Calculations on trigonal Br3Mn (space group P31) with hybrid DFT (HSE06) yield a calculated band gap of 0.92 eV.
With r²SCAN+rVV10, we obtain for TlScF4 (space group C2/c) a calculated band gap of 4.78 eV.
With hybrid DFT (HSE06), we obtain for orthorhombic Rb3(OH)3·2H2O (space group Imm2) a calculated band gap of 5.31 eV.
With DFT (PBEsol), we obtain for ZrNbSi (space group P3m1) a calculated band gap of 0.00 eV.
Measurements on In0.75Al0.25P (alloy, P63mc) find a band gap of 2.05 eV (nanostructure, 300 K, cathodoluminescence). Calculations on trigonal ordered In0.75Al0.25P (space group P3m1) with rSCAN yield a calculated band gap of 1.58 eV.
With hybrid DFT (HSE06), we obtain for tetragonal BCuS4Zn2 (space group I-42m) a calculated band gap of 3.40 eV.
With PBE0@PBE, we obtain for rhombohedral CNNaO (space group R3m) a calculated band gap of 6.64 eV.
With HSE06+D3(BJ), we obtain for rhombohedral AlAsBN (space group R3m) (-3% equibiaxial strain in (0001)) a calculated band gap of 0.35 eV.
Calculations on hexagonal BaSe2 (space group P63/mmc) with DD-r²SCANH with spin-orbit coupling yield a calculated band gap of 3.01 eV.
Calculations on trigonal Ge2SbScTe5 (space group P3m1) (-0.5% uniaxial strain parallel to [11-20]) with PBE0 yield a calculated band gap of 1.25 eV.
Measurements on unstrained OZn (zinc blende, F-43m) find a band gap of 3.27 eV. Calculations on cubic OZn (space group F-43m) (+1.5% equibiaxial strain in (001)) with hybrid DFT (HSE06) yield a calculated band gap of 2.32 eV.
Calculations on tetragonal GaN2Y (space group P-4m2) with hybrid DFT (HSE06) yield a calculated band gap of 1.64 eV.
Calculations on rhombohedral LiSe8W6 (space group R-3) with vdW-DF-cx yield a calculated band gap of 0.00 eV.
With DFT (r2SCAN), we obtain for hexagonal AuLuMg (space group P-62m) a calculated band gap of 0.00 eV.
With DFT (r2SCAN), we obtain for monoclinic BiGe2Sb3Te8 (space group Cm) (P = 4 GPa) a calculated band gap of 0.00 eV.
With r²SCAN+U, we obtain for RbCoO2 (space group C2/c) a calculated band gap of 1.71 eV.
Experiment gives FK (Fm-3m) a band gap of 11.0 eV (NaCl structure, approximate value). Calculations on carobbiite (FK) with HSE06@PBE yield a calculated band gap of 8.41 eV.
Calculations on RbTlO2 (space group R-3m) with PBE0@PBE yield a calculated band gap of 2.73 eV.
Measurements on Rb2SnCl6 (Fm-3m) find an optical gap of 4.42 eV (powder, diffuse reflectance). Calculations on Rb2SnCl6 (space group Fm-3m) with hybrid DFT (HSE06) yield a calculated band gap of 3.79 eV.
With hybrid DFT (HSE06), we obtain for half-Heusler LiCdAs (space group F-43m) a calculated band gap of 0.80 eV.
With hybrid DFT (HSE06), we obtain for rhombohedral AsBrRa2 (space group R-3m) a calculated band gap of 1.76 eV.
With GW (G0W0@PBE), we obtain for pyrite FeS2 (remark: doubtful: the gap is so narrow that the bands may be crossed or inverted) a calculated band gap of 0.04 eV.
With HSEsol, we obtain for BeZnS2 (space group P-4m2) (-2.4% uniaxial strain along [100]) a calculated band gap of 3.72 eV.
When Ga2HgS4 (I-4) is measured, the band gap is 2.79 eV (thiogallate, 300 K, indirect, optical). Calculations on defect chalcopyrite Ga2HgS4 with DD-RSH-CAM with spin-orbit coupling yield a calculated band gap of 3.12 eV.